crystal	space group	system	functional	remark	result	measured
HfMo<sub>4</sub>Ta	Cmmm	-	DFT-r2SCAN	-	E<sub>f</sub> -0.14 eV atom⁻¹	-
La<sub>2</sub>NPRu	P4/nmm	-	DFT-r2SCAN	-	electronic DOS at the Fermi energy 0.60 per eV per atom	-
KPtO6I	P312	-	DFT-r2SCAN	doubtful: two programs disagree under PBEsol	m<sub>h</sub>* (harmonic average over directions) 8.492 m_e	-
CoSi<sub>2</sub> on top of InGaAs<sub>2</sub>(110)	-	-	r2SCAN with HSE06 band edges	this method failed a lab check: a barrier's change between two contacts on one III–V crystal; this method failed a lab check: a barrier's change between two nitrides or other such compounds on Si or Ge	electron barrier height -0.0762 eV; hole barrier height 0.595 eV	-
AuBiCsRb	Ama2	on the lattice of CsKAuBi	GAM	-	calculated E<sub>g</sub> 0.78 eV	-
strontium yttrium oxide (SrY<sub>2</sub>O<sub>4</sub>)	Cmcm	-	GW (G0W0@r2SCAN)	-	calculated minimum direct energy gap 5.52 eV; QP renormalization factor Z<sub>VBM</sub> 0.77; quasiparticle renormalization factor Z at the CBM 0.84; calculated E<sub>gap</sub> with SO coupling 5.44 eV; calculated min. direct gap (incl. SOC) 5.52 eV	SrY2O4 (Pnma): band gap = 6.1 eV (vacuum-ultraviolet reflectance)
CoMgO<sub>12</sub>P<sub>4</sub>	C2/c	-	r2SCAN+U	-	1D u<sub>rms</sub>(Mg) at 298 K 0.080 Å; 1D u<sub>rms</sub>(Co) at 298 K 0.076 Å; 1D u<sub>rms</sub>(P) at 298 K 0.073 Å; 1D u<sub>rms</sub>(O) at 298 K 0.099 Å	-
AsBi<sub>3</sub>Te<sub>6</sub>	R3m	-	HSE06 with spin–orbit coupling	-	undoped electrical conductivity over relaxation time along the a axis at 300 K 0.74 ×10¹⁸ per Ω m s; undoped electrical conductivity over relaxation time along the a axis at 600 K 3.2 ×10¹⁸ per Ω m s; undoped electrical conductivity over relaxation time along the a axis at 900 K 6.6 ×10¹⁸ per Ω m s	-
PtSe	P4<sub>2</sub>/mmc	-	DFT-HSE06	-	calculated E<sub>g</sub> 0.92 eV	-
CoCuNiSe<sub>4</sub>	Imma	-	DFT-r2SCAN	-	μ<sub>0M</sub> 0.026 T; spin polarisation P(E<sub>F</sub>) 34 %	-
Fm-3m VN(100) on R-3m CuInO2(11-20)	-	-	r2SCAN+rVV10	this method failed a lab check: work of separation	work of separation per unit area 1.21 J/m^2	-
GaKS<sub>3</sub>SeSn	P1	-	DFT-HSE06	-	E<sub>f</sub> -0.81 eV atom⁻¹	-
CdMg<sub>3</sub>Se<sub>6</sub>Zn<sub>2</sub>	P3m1	-	PET-MAD-S 1.6+D3(BJ) (machine-learned potential)	-	lowest zone-center optical phonon frequency (negative if imaginary) 26.80 cm^-1; isotropic average of the lattice thermal conductivity tensor at 300 K 7.073 W/(m·K); lattice thermal conductivity κ<sub>⊥</sub> (normal to c) at 300 K 8.673 W/(m·K); c-axis κ<sub>lat</sub> at 300 K 3.874 W/(m·K); mean κ<sub>lat</sub> of the monoisotopic crystal at T = 300 K 7.449 W/(m·K)	-
full-Heusler GaRu<sub>2</sub>Ta(100) surface	-	-	DFT-r2SCAN	-	E<sub>surf</sub> 3.13 J/m^2	-
NaYbP2S6	P-1	-	DFT-r2SCAN	-	44 component of the elastic stiffness tensor in Voigt notation 21.0 GPa; 55 component of the elastic stiffness tensor in Voigt notation 13.0 GPa; 66 component of the elastic stiffness tensor in Voigt notation 12.6 GPa; 14 component of the elastic stiffness tensor in Voigt notation -4.3 GPa; 15 component of the elastic stiffness tensor in Voigt notation 3.8 GPa; 16 component of the elastic stiffness tensor in Voigt notation -0.5 GPa	-
K<sub>5</sub>O<sub>6</sub>Te	C2/m	-	DFT-r2SCAN	-	Curie point 36 K; mean-field transition temperature T<sub>MF</sub> 122 K; Θ<sub>CW</sub> 122 K; magnon bandwidth 571 meV	-